rhombohedral B$_2$AsSb [#160], pressure: 4 GPa by PET-OMat-S (machine-learned potential) -> lattice thermal conductivity at room temperature, averaged over x, y and z 282.6 W m-1 K-1, κ$_L$ (⊥ c, 300 K) 326.0 W m-1 K-1, lattice contribution to the c-axis thermal conductivity at room temperature 195.7 W m-1 K-1, direction-averaged lattice contribution to the thermal conductivity at room temperature with every element isotopically pure 345.9 W m-1 K-1
tetragonal LiLa [#123] by GGA-PBE -> Debye temperature Θ$_D$ from the average sound velocity 174.3 K
tetragonal RbPb$_2$Br$_5$ [#140] by r2SCAN+rVV10 -> enthalpy of formation -1.32 eV/atom
tetragonal GaAl$_2$N$_3$ [#139], (100) plane strained biaxially by -1.5% by DFT-LDA -> m$_e$* 0.48 m₀
BaMnAsF [P4/nmm] by r2SCAN+rVV10 -> site magnetic moment (max.) 3.99 μ_B, magnetic polarization J 0.00 T, FM stabilisation energy against the most favourable competing order -437 meV per magnetic atom; vs measured: ordered moment = 3.65 μB (tetragonal ZrCuSiAs-type, for Mn, 4 K, neutron powder diffraction)
cubic HfSTe [#216] by GGA-PBEsol -> bulk modulus B$_0$ 40 GPa
tetragonal Li$_2$PdPtH$_2$ [#123] by vdW-DF-cx -> volume 9.8 Å³/atom
zinc-blende GaSb [F-43m], +1% biaxial strain in the (110) plane by PET-MAD-S 1.6 (machine-learned potential) -> elastic strain energy 1.870 meV/atom, half-trace of the in-plane stress tensor (compression negative) 1.016 GPa